Computed values

We ran r2SCAN+rVV10 on Ba4As2O(101) [I4/mmm] with a La2O2Te(101) [I4/mmm] overlayer and found that its work of separation is 1.04 J/m^2, its closest atomic contact across the interface is 2.23 Å and its interface dipole barrier is 0.0988 eV. We ran r²SCAN on PdRhO4 (Fdd2) and found that its μ_Rh is 0.43 μ_B. We ran r²SCAN on Ba2F5O8Si2Y3 (Pba2, orthorhombic) and found that its r.m.s. amplitude of vibration of barium parallel to the a axis at 298 K is 0.091 Å, its rms vibrational amplitude of Ba in the b direction at 298 K is 0.093 Å, its √⟨u_c²⟩ of Ba at 298 K is 0.093 Å, its r.m.s. amplitude of vibration of yttrium parallel to the a axis at 298 K is 0.066 Å, its rms vibrational amplitude of Y in the b direction at 298 K is 0.066 Å and its √⟨u_c²⟩ of Y at 298 K is 0.079 Å. We ran r2SCAN+rVV10 on gallium selenide (GaSe2) (P1, triclinic) and found that its F_vib(50 K) is 28 meV/atom, its F_vib(100 K) is 22 meV/atom, its F_vib(298 K) is -34 meV/atom, its F_vib(600 K) is -181 meV/atom and its F_vib(1000 K) is -435 meV/atom. When CuIIn2Se3 (Cm, monoclinic) is calculated with HSE, the theoretical direct gap Eg^dir is 1.25 eV and the theoretical Eg^SOC is 1.18 eV. When ordered W0.5Mo0.5O3 (R3m, rhombohedral) (-1.5% biaxial (0001) strain at constant perpendicular cell length) is calculated with MS2, the me* is 0.75 m_0. When ZnO2 (Pa-3) (+1% biaxial strain in the (110) plane, other dimensions held) is calculated with r²SCAN, the theoretical VBM–CBM gap is 2.82 eV. Experimentally, ZnO2 (Pa-3) has a band gap of 4.5 eV (nanostructure, optical measurement). When ScFe4Ru intermetallic (F-43m, cubic) is calculated with r²SCAN, the principal EFG component Vzz at the Sc site is 0.00 ×10²¹ V/m², the principal EFG component Vzz at the Fe site is -5.93 ×10²¹ V/m², the electric field gradient asymmetry η at the iron nucleus is 0.00 and the principal EFG component Vzz at the Ru site is 0.00 ×10²¹ V/m². We ran r²SCAN on Nb2P4O15 (P21) and found that its largest electro-optic tensor element rij is 0.71 pm/V, its maximum electro-optic figure of merit n³r is 3.40 pm/V and its largest n³r divided by the dielectric constant along the field is 0.49 pm/V. When a Ba atom occupying a K lattice site in BF2KO (P2_1/c, monoclinic) (at (0.35, 0.72, 0.85) on a 4e lattice site) is calculated with r2SCAN with HSE06 band edges (remark: further charges may be stable), the N_unpaired (q = +1) is 0.00 and the N_unpaired (q = 0) is 1. We ran r2SCAN+rVV10 on Bi4In2S9 (P-3c1) (at 300 K) and found that its wavenumber below which modes carry 50% of the heat in a polycrystal with 100 nm grains is 36 cm-1 and its wavenumber below which modes carry 90% of the heat in a polycrystal with 100 nm grains is 141 cm-1. When lanthanum platinum telluride (La4PtTe3) (Cmmm, orthorhombic) is calculated with r2SCAN+rVV10, the λ at the reflectance dip is 580 nm and the reflectivity at the dip is 19 %. When cesium platinum uranium sulfide (Cs2Pt3US6) (Fmmm, orthorhombic) is calculated with r2SCAN+rVV10, the elastic shear modulus is 16.5 GPa, the Young's modulus is 42.6 GPa, the lateral contraction ratio ν is 0.29, the mass per unit volume is 6.83 g/cc, the bulk modulus of elasticity is 31.0 GPa and the universal elastic anisotropy index is 0.69. When an O atom occupying a Sb lattice site in potassium antimonide (KSb) (P2_1/c, monoclinic) (at (0.32, 0.6, 0.29) on a 4e lattice site) is calculated with r2SCAN+rVV10 with HSE06 band edges, the PL band width W(300 K) for electron capture by the 0 state is 0.24 eV. When barium zinc titanium fluoride (BaZnTiF7) (P2_1/c, monoclinic) is calculated with r2SCAN+U, the magnetisation μ0M is 0.087 T. When InTiVF6 (C2/c) is calculated with r2SCAN+U, the bulk modulus divided by modulus of rigidity is 3.61, the speed of longitudinal sound waves is 3.71 km/s, the transverse speed of sound is 1.67 km/s, the mean sound velocity vm is 1.88 km/s, the TD is 218 K and the minimum lattice thermal conductivity κ_min is 0.59 W m-1 K-1. We ran r2SCAN+rVV10 on GeS2 (Ibam, orthorhombic) (T/K = 300) and found that its median mean free path of heat-carrying phonons is 23 nm, its κ-weighted median phonon speed is 5.4 km/s and its τ_median of heat-conducting phonons is 4.6 ps. We ran r²SCAN on CrCoIr2 intermetallic (Amm2, orthorhombic) and found that its total magnetic moment per atom is 0.06 Bohr magnetons per atom. We ran r²SCAN on Sc2Mg3Al3 intermetallic (Pm, monoclinic) and found that its shortest Mg–Al distance is 2.93 Å, its dNN(Mg–Mg) is 2.95 Å and its shortest Sc–Al distance is 2.95 Å. We ran r2SCAN+rVV10 on lead mercury chromium oxide (Pb2HgCrO6) (P-1, triclinic) and found that its elastic stiffness C44 is 2.9 GPa, its elastic stiffness C55 is 19.7 GPa, its elastic stiffness C66 is 12.9 GPa, its elastic stiffness C14 is -1.2 GPa, its elastic stiffness C15 is 3.7 GPa and its elastic stiffness C16 is -13.7 GPa. When rubidium sodium aluminum fluoride (RbNa2AlF6) (P2_1/c, monoclinic) is calculated with r2SCAN shifted to the HSE06 gap, the zero-frequency electronic refractive index is 1.37, the optical permittivity ε_opt is 1.86, the real refractive index (589 nm) is 1.37, the Δn (long-wavelength limit) is 0.002, the birefringence Δn at 589 nm is 0.002 and the Abbe number is 120. We ran r²SCAN on Cu2FeGa intermetallic (P4/mmm, tetragonal) and found that its total magnetic moment per atom is 0.00 Bohr magnetons per atom. When potassium gadolinium iodide (KGdI4) (P-1, triclinic) is calculated with r²SCAN (remark: the magnetic order is undecided), the total magnetic moment per atom is 1.17 Bohr magnetons per atom. When potassium lutetium boride (K3LuB24) (Amm2, orthorhombic) is calculated with r²SCAN, the partial DOS of Lu 5d states at EF per eV and Lu atom is 0.025, the partial DOS of Lu 4f states at EF per eV and Lu atom is 0.00 and the partial DOS of B 2p states at EF per eV and B atom is 0.10. We ran r2SCAN+U on iron molybdenum fluoride (FeMoF6) (C2/m, monoclinic) and found that its bulk modulus is 30 GPa. We ran r²SCAN on magnesium beryllium tin phosphide (MgBeSn2P4) (I-4, tetragonal) (remark: signs depend on the cell's orientation) and found that its ionic contribution to the clamped EO tensor element r63 is 0.29 pm/V, its ionic contribution to the clamped EO tensor element r41 is 0.59 pm/V, its ionic contribution to the clamped EO tensor element r13 is 0.05 pm/V and its ionic contribution to the clamped EO tensor element r51 is 0.05 pm/V. We ran r2SCAN+U on BaCo2(PO4)2 (R-3) (at 600 K) and found that its lattice thermal conductivity κL of an individual 100 nm crystallite along the a axis is 2.2 W m-1 K-1, its b-axis lattice thermal conductivity of a single 100 nm grain is 2.2 W m-1 K-1 and its intragrain lattice thermal conductivity along c for a grain size of 100 nm is 1.1 W m-1 K-1. When α-La2S3 is calculated with PBE0, the TD is 305 K. Experiment gives it a Debye temperature of 317 K (α). We ran r²SCAN on Co2Ir intermetallic (P6/mmm, hexagonal) and found that its resistivity × MFP, worst axis is 11.3 ×10⁻¹⁶ Ω m² and its transport spin polarisation is 14 %. When NaAgCdS2 (P3m1) is calculated with r²SCAN, the ab-plane hole mass is 0.45 m_0 and the hole effective mass along the c axis is 41 m_0. When ScWSi (Pnma) is calculated with r²SCAN, the Sc 3d orbital occupancy per atom is 1.9, the occupied Sc 3d band center relative to the Fermi level is -1.70 eV, the W 5d orbital occupancy per atom is 5.1, the occupied W 5d band center relative to the Fermi level is -2.31 eV, the Si 3p orbital occupancy per atom is 3.1 and the occupied Si 3p band center relative to the Fermi level is -3.08 eV. We ran r²SCAN on Ag4GeO4 (P-1, triclinic) and found that its average Ag Bader charge is 0.59 e, its average Ge Bader charge is 2.39 e and its average O Bader charge is -1.19 e.